At the r2SCAN+U level, CsMo$_{2}$O$_{13}$P$_{3}$ (P2/c) shows a calculated band-gap energy of 2.59 eV.
At the HSEsol level, PbGe$_{3}$ (R$\bar{3}$m) (using the SnGe$_{3}$ cell parameters) shows a calculated band-gap energy of 0.00 eV.
According to HSE06, GaCdCl$_{5}$ (C2/c) has a calculated band-gap energy of 4.13 eV.
At the PBEsol level, HfTa2NbC4 (P4/mmm) shows a calculated band-gap energy of 0.00 eV.
At the HISS level, CClN (Pmmn) shows a calculated band-gap energy of 7.79 eV.
At the HSE06 level, Cs2KAg3O6 (C2/m) shows a calculated band-gap energy of 2.21 eV.
According to GW (G0W0 from HSE06), Zr2TiSe6 (C2/m) has a calculated band-gap energy of 0.92 eV.
According to HSE06+D3, Y2O2BrI (P4mm) (+2.25% shear strain between [110] and [001]) has a calculated band-gap energy of 4.51 eV.
At the HSE06 level, calcium zinc oxysulfide (P6$_{3}$mc) shows a calculated band-gap energy of 4.04 eV. Experimentally, it has a band gap of 4.27 eV (powder, diffuse reflectance).
According to RS-DDH, scheelite-type yttrium orthovanadate (+2.4% biaxial strain parallel to (100)) has a calculated band-gap energy of 4.80 eV. In the lab, unstrained YVO4 (I41/amd) shows a band gap of 3.7 eV (host lattice of activated phosphor).
At the HSE06 level, MnSbTe$_{3}$ (Pnma) shows a calculated band-gap energy of 0.00 eV.
According to HSE06, PbMg3(CO3)4 (R32) has a calculated band-gap energy of 6.07 eV.
At the r2SCAN+U level, RuCoBa$_{2}$O$_{6}$ (Cm) shows a calculated band-gap energy of 0.69 eV.
According to HSE06, C$_{6}$H$_{4}$BrHgNO$_{2}$ (C2/c) has a calculated band-gap energy of 4.07 eV.
At the r2SCAN level, V$_{6}$CN (Pnn2) shows a calculated band-gap energy of 0.00 eV.
At the r2SCAN level, Rh$_{6}$Ti$_{5}$Ge (P2/m) shows a calculated band-gap energy of 0.00 eV.
According to HSE06, Cs3NbO4 (Imm2) has a calculated band-gap energy of 4.97 eV.
At the HSE06 level, Ca$_{5}$Ge$_{3}$F (I4/mcm) shows a calculated band-gap energy of 0.00 eV.
According to HSE06, SnCs$_{2}$S$_{14}$ (P2$_{1}$/c) has a calculated band-gap energy of 2.43 eV. In experiments on it, the band gap is 2.44 eV.
At the HSE06 level, MnB$_{2}$GeO$_{6}$ (R$\bar{3}$) (ferromagnetic (10$\bar{1}$0) sheets with alternating magnetization) shows a calculated band-gap energy of 5.14 eV.
At the CAM-B3LYP level, thulium(III) sulfide (Ia$\bar{3}$) (r²SCAN-relaxed geometry) (remark: 4f levels left out) shows a calculated band-gap energy of 6.01 eV. In experiments on Tm2S3 (cubic), the band gap is 2.43 eV.
At the HSE06 level, BiKSe$_{2}$ (P4/mbm) (using the KAuSe$_{2}$ cell parameters) shows a calculated band-gap energy of 0.00 eV. When unstrained BiKSe2 (R-3m) is measured, the band gap is 1.09 eV (powder, diffuse reflectance).
At the HSE06 level, InPtS (Pmn2$_{1}$) shows a calculated band-gap energy of 0.00 eV.
At the HSE06 level, monoclinic barium bismuthate (C2/m) shows a calculated band-gap energy of 0.92 eV.
According to r2SCAN+rVV10, KAuBrCl2 (C2/m) has a calculated band-gap energy of 0.95 eV.
At the GW (G0W0 from r2SCAN) level, Sr2CaMoO6 (P21/c) shows a calculated band-gap energy of 4.28 eV. Measurements on Sr2CaMoO6 (P21/c) find a band gap of 2.7 eV (powder, diffuse reflectance).
At the PBE0@PBE level, lanthanum tantalate (P$\bar{4}$m2) shows a calculated band-gap energy of 4.64 eV.
According to HSE06, Sm4HoN5 (I4) (remark: 4f levels left out) has a calculated band-gap energy of 0.72 eV.
According to r2SCAN+U, MgCoSn$_{2}$V$_{3}$P$_{6}$O$_{24}$ (P1) has a calculated band-gap energy of 0.50 eV.
At the HSE06+D3(BJ) level, C$_{5}$P$_{4}$ (R3c) shows a calculated band-gap energy of 3.52 eV.
According to r2SCAN, InKO$_{2}$ (R$\bar{3}$m) has a calculated band-gap energy of 2.85 eV.
According to HSE06, TiWSr$_{2}$O$_{6}$ (C2/m) (-2.4% axial strain in the [100] direction) has a calculated band-gap energy of 0.00 eV.